We ran DFT-r2SCAN on Pd2 Pt6 Si1 (Immm) and found that its a is 3.900 angstrom, its b-axis length is 8.239 angstrom, its c lattice constant is 8.335 angstrom, its density is 17.50 g/cm^3, its mean nearest-neighbour distance is 2.701 angstrom and its minimum first-shell distance around Si is 2.709 angstrom.
When K3 La2 S6 Th1 (C2/m) is calculated with r²SCAN+rVV10, the spectral width of the hyperbolic regime is 0.00 eV and the interband ε2 averaged over 800–2500 nm is 0.89.
We ran DFT-r2SCAN on Hf1 P4 V6 (P-6m2) and found that its EFG Vzz (Hf) is -3.87 ×10²¹ V/m², its Hf-site field-gradient asymmetry parameter is 0.00, its Hf NQCC (absolute value) is 315 MHz and its highest NQR transition frequency for Hf is 67.5 MHz.
We ran DFT-r2SCAN on Ba3 Ga2 (Cmmm) (remark: metallic, and in good metals electrons carry most of the heat) and found that its B/G is 1.92, its longitudinal acoustic velocity is 2.57 km/s, its transverse elastic wave velocity vt is 1.42 km/s, its average elastic wave velocity vm is 1.59 km/s, its Debye temperature θD is 138 K and its minimal lattice thermal conductivity (k_min) is 0.26 W m⁻¹ K⁻¹.
We ran r²SCAN+rVV10 and r²SCAN on Sr2MgSb2 (Cmc21) and found that its maximum e33 over all directions is 0.56 C m⁻², its longitudinal d_max is 26.1 pC/N, its maximum piezoelectric strain constant in shear is 34.6 pC/N, its magnitude of the piezoelectric charge constant under hydrostatic pressure is 8.2 pC/N, its maximum longitudinal piezoelectric voltage coefficient is 177 mV m/N and its maximum thickness-mode electromechanical coupling coefficient k_t² is 6.1 %.
As measured, Ni2SiO4 (Fd-3m) has a bulk modulus of 233 GPa (single crystal, single-crystal X-ray compression). We ran r²SCAN+U on Ni₂SiO₄ (nickel(II) orthosilicate) (P6₃mc) and found that its incompressibility is 191 GPa.
When Si (elemental silicon) (P2₁/m) (at 2 GPa) is calculated with DFT-PBEsol, the minimum optical phonon frequency ω_min at the Γ point (imaginary modes negative) is 34.88 cm-1.
When Al3 B1 N2 P2 (P-4m2) (at 8 GPa) is calculated with DFT-r2SCAN, the minimum optical phonon frequency ω_min at the Γ point (imaginary modes negative) is 176.6 cm-1.
We ran DFT-r2SCAN on Au1 Fe1 Pd6 (P4/mmm) and found that its optical dielectric constant (real part, 633 nm) is -15 and its imaginary part of the dielectric constant at a wavelength of 633 nm is 24.
We ran r²SCAN+U+rVV10 on Cl2 I4 Tl2 V1 (C2/m) and found that its ΔEf is -0.8 eV/atom.
When K1 O12 Th2 V3 (C2/c) is calculated with r²SCAN+U, the average volume per atom is 15 Å^3/atom.
When Cr1 Mo5 N6 (C2/m) is calculated with DFT-HSE06, the density of states N(E) averaged over approximately EF ± 0.4 eV is 0.317 states/eV per atom, the spin polarization near the Fermi level is 1.28 % and the maximum atom-resolved spin moment is 2.599 μB.
When amorphous Se₄₅Ge₃₅Sb₂₀ is calculated with r²SCAN with HSE06's shift (remark: a learned potential made the glass), the refractive index (1550 nm) is 3.937.
We ran DFT-r2SCAN on Ag2Zn3In3 (R32) and found that its ΔEf is 0.1 eV/atom.
We ran DFT-r2SCAN on the (010) surface plane of In₂Mo₃O₁₂ (indium(III) molybdate) (Pbcn) (outermost layer 4 O, subsurface Mo and 2 Mo, from the bulk band edges) and found that its valence band maximum below the vacuum level is 10.1 eV.
We ran DFT-HSE06 on SrHOBr (P63mc) (on the lattice of SrHOCl) and found that its calculated band-gap energy is 6.2 eV.